Calculations on PdZnF₄ (space group C2/c) with r2SCAN meta-GGA yield a hydrostatic pressure coefficient of the energy gap of 14.9 meV/GPa, a calculated V(dE_g/dV) of -1.40 eV, a normalized volume derivative of the magnetic moment, (V/M)(dM/dV) of 0.01 and a bulk modulus −V(∂P/∂V) of 93.8 GPa.
With r2SCAN meta-GGA, we obtain for Cs2Rb2RuO4 (space group C2/m) an electron effective mass along [100] of 5.5 m_e, a me*[010] of 9.9 m_e and an effective mass of electrons along the ab-plane normal of 34 m_e.
With r2SCAN meta-GGA, we obtain for MgSrOTe (space group P6₃mc) a cell volume per atom of 24.9 A^3/atom.
With GGA-PBEsol, we obtain for MnCrNb₂ (space group Fm3̄m) an elastic stiffness constant C44 of 60.15 GPa, a ν (Hill average) of 0.335, a vL (polycrystal) of 6.322 km s⁻¹, an isotropic aggregate VS of 3.152 km s⁻¹ and a Debye temperature from elastic wave velocities of 435.7 K.
With HSE06 + SOC, we obtain for electron carriers in TaScLa₂O₇ (space group Imma) a highest power factor normalised by the relaxation time at 300 K of 11 ×10¹⁰ W/(m K² s), a highest power factor normalised by the relaxation time at 600 K of 19 ×10¹⁰ W/(m K² s) and a highest power factor normalised by the relaxation time at 900 K of 22 ×10¹⁰ W/(m K² s).
Calculations on Ag2GeBr4 (space group Fdd2) with HSE06 hybrid DFT yield a calculated smallest direct band-gap energy Eg,dir of 3.17 eV and a calculated SOC-corrected band gap of 2.92 eV.
Calculations on AsF₅ (space group I4/m) with r2SCAN+rVV10 yield an electron eff. mass (ab plane) of 1.2 m_e and a c-axis electron effective mass of 0.71 m_e.
Calculations on BiGd₄SbO₄ (space group Pmmn) ((2+2) SL) with SOGGA yield a magnetization M of 2.79 μB per atom.
Calculations on SnMnLaCaO₆ (space group P1) with r2SCAN+U shifted to the HSE06 gap yield a refractive index at 589 nm for light polarized at 46° to a of 2.10, a refractive index at 589 nm at 41° to the c axis of 2.17 and a refractive index at 589 nm in a direction 37° from the b axis of 2.18.
With r2SCAN+rVV10, we obtain for Ba3PdAs4 (space group Immm) a Drude plasma energy ħΩ_p of 1.17 eV, an rms electron group velocity at EF of 2.64 ×10⁵ m/s, an interconnect figure of merit ρλ of 103 ×10⁻¹⁶ Ω m², a minimum plasma energy ħω_p of 0.53 eV, a maximum plasma frequency of 1.73 eV and a resistivity–mean free path product along the best axis of 52.0 ×10⁻¹⁶ Ω m².
With r2SCAN meta-GGA, we obtain for GdTa3O9 (space group C2/m) (at 300 K) a frequency below which phonons contribute 50% of κL in 100 nm grains of 78 cm^-1 and a frequency below which phonons contribute 90% of κL in 100 nm grains of 338 cm^-1.
Calculations on CsCl-type PbS with HSE06 + SOC yield a relaxation-time-normalized electrical conductivity of the undoped crystal at 300 K of 120 ×10¹⁸ per Ω m s, a relaxation-time-normalized electrical conductivity of the undoped crystal at 600 K of 120 ×10¹⁸ per Ω m s and a relaxation-time-normalized electrical conductivity of the undoped crystal at 900 K of 130 ×10¹⁸ per Ω m s.
With r2SCAN meta-GGA, we obtain for Cu₂Pd₅V (space group I4/mmm) an average QTAIM charge of V of 1.30 e, an average QTAIM charge of Pd of -0.35 e and an average QTAIM charge of Cu of 0.22 e.
With r2SCAN meta-GGA, we obtain for Ga₂PdRh (space group C2/m) an unscreened plasma energy of the conduction electrons of 4.74 eV, a smallest eigenvalue of the unscreened plasma frequency tensor of 3.89 eV, a lowest bulk plasmon energy of 18.62 eV, a negative of the ratio of the real to the imaginary part of the permittivity at 633 nm of 0.02, an opaque-surface solar absorptance α_sol of 42 % and a fraction of daylight transmitted by a 10-nm-thick film of 28 %.
Calculations on La₅Si₂Sb (space group I4/mcm) with r2SCAN meta-GGA (remark: metallic, and in good metals electrons carry most of the heat) yield a Pugh's ductility index (B/G) of 2.09, a longitudinal wave velocity of 3.77 km s⁻¹, a transverse sound velocity of 2.04 km s⁻¹, a Debye sound velocity vD of 2.27 km s⁻¹, a Debye characteristic temperature of 217 K and a κ_min of 0.45 W/m-K.
Calculations on Ga₄Pt₇La₃ (space group C2/m) with r2SCAN meta-GGA yield a Drude plasma energy ħΩ_p of 3.45 eV, an rms electron group velocity at EF of 4.86 ×10⁵ m/s, an interconnect figure of merit ρλ of 21.3 ×10⁻¹⁶ Ω m², a minimum plasma energy ħω_p of 2.60 eV, a maximum plasma frequency of 4.18 eV and a resistivity–mean free path product along the best axis of 15.0 ×10⁻¹⁶ Ω m².
With MS2, we obtain for NbF₅ (space group C2/m) a lattice parameter a of 9.857 Å, a unit-cell edge length b of 14.694 Å, a unit cell dimension c of 5.277 Å and a lattice parameter β of 95.72 degrees. When it is measured, a = 9.486, b = 14.297, c = 4.989 Å (single crystal, 100 K, single-crystal XRD, on the paper's own axes).
Calculations on Mg₃SeS₂ (space group Immm) with r2SCAN meta-GGA yield an n-type DOS effective mass of 0.69 m_e, a NC (300 K) of 1.4e+19 per cm³, a splitting between the lowest and second-lowest conduction bands of 1.52 eV, a hole effective mass of 0.74 m_e, a density of states effective mass of holes of 2.8 m_e and an effective density of states at the valence band edge at 300 K of 1.2e+20 per cm³.
With r2SCAN meta-GGA, we obtain for Al₄CaSrO₈ (space group Imm2) a 11 component of the elastic stiffness tensor in Voigt notation of 166 GPa, a 12 component of the elastic stiffness tensor in Voigt notation of 54.0 GPa, a 13 component of the elastic stiffness tensor in Voigt notation of 44.5 GPa, a 22 component of the elastic stiffness tensor in Voigt notation of 195 GPa, a 23 component of the elastic stiffness tensor in Voigt notation of 75.7 GPa and a 33 component of the elastic stiffness tensor in Voigt notation of 169 GPa.
With r2SCAN meta-GGA, we obtain for NaCaAt3 (space group P63/mmc) (at 3 GPa) a cell volume per atom of 40.7 A^3/atom.
With r2SCAN meta-GGA, we obtain for γ-Zn₃P₂O₈ an upper limit of the phonon spectrum of 1167 cm^-1, a frequency of the highest longitudinal optical (LO) mode at the Γ point of 1166 cm^-1, a phonon band centre of 454 cm^-1, a Debye temperature from the mean phonon frequency of 871 K, a maximum phonon gap of 299 cm^-1 and a zero-point energy (ZPE) of 84.4 meV/atom.
With GFN1-xTB (tight binding), we obtain for TiNbSSe₃ (space group P3m1) (remark: doubtful: it relaxed to a cell whose proportions differ from the given one's by over 8%) a min. optical phonon freq. at Γ (imag. as negative) of -38.27 cm^-1.
Calculations on ordered Hf₀.₅Ti₀.₅Mo₂ (space group F4̄3m) with r2SCAN meta-GGA (remark: metallic, and in good metals electrons carry most of the heat) yield a Pugh's ductility index (B/G) of 2.95, a longitudinal wave velocity of 5.52 km s⁻¹, a transverse sound velocity of 2.67 km s⁻¹, a Debye sound velocity vD of 3.00 km s⁻¹, a Debye characteristic temperature of 345 K and a κ_min of 0.90 W/m-K.
With vdW-DF-cx, we obtain for Zn₂AuCa₂ (space group Immm) a density of states within about 0.2 eV of the Fermi energy of 0.601 states/eV per atom.
With r2SCAN meta-GGA, we obtain for CrZn2 (space group C2/m) a magnetization M of 0.00 μB per atom.
Calculations on Ir₂Mo (space group Pnma) (vacancy: Ir1) with r2SCAN, with the LDA for the positron (remark: may be too large) yield a share of the positron within 2 Å of the missing Ir1 of 92 %.
Calculations on MgNi4O8 (space group R-3m) with r2SCAN+U yield a shear modulus μ of 76.5 GPa, a Young's modulus E of 191 GPa, a Poisson's ratio σ of 0.25, a mass density of 4.81 g/cm^3, a bulk modulus −V(∂P/∂V) of 120 GPa and an elastic anisotropy index Aᵁ of 1.1.
Calculations on the (021) surface of FeCoB (space group Fmmm) with r2SCAN meta-GGA yield a surface formation energy of 2.83 J/m^2.
Calculations on Ga₂Sc₇Te₂ (space group Imm2) with r2SCAN+rVV10 yield a mass density of 4.75 g/cm^3, a ΔE vs. competing phases of 20 meV/atom, a cohesive energy of 4.50 eV atom⁻¹ and a density of states at the Fermi energy of 0.59 per eV per atom.
With r2SCAN+U+rVV10 shifted to the HSE06 gap, we obtain for NiFe2Cl8 (space group C2/m) a nb(589 nm) of 1.88, a refractive index at 589 nm at 6° to the c axis of 2.02 and a refractive index at 589 nm for light polarized almost perpendicular to the bc plane of 2.08.
With r2SCAN+rVV10, we obtain for C₁₄H₁₂Cl₂Cu₂N₆ (space group C2/c) a formation energy of -0.03 eV atom⁻¹.
Calculations on Ag₃Nb (space group P4/nmm) (-1.5% strain along the [001] axis, no transverse cell relaxation) with r2SCAN-L yield a reflectance at 589 nm of 68.44 %, a refractive index at a wavelength of 589 nm of 2.078, an imaginary part of the refractive index at 589 nm of 4.106, a refractive index at a wavelength of 193 nm of 0.931 and an imaginary part of the refractive index at 193 nm of 1.746.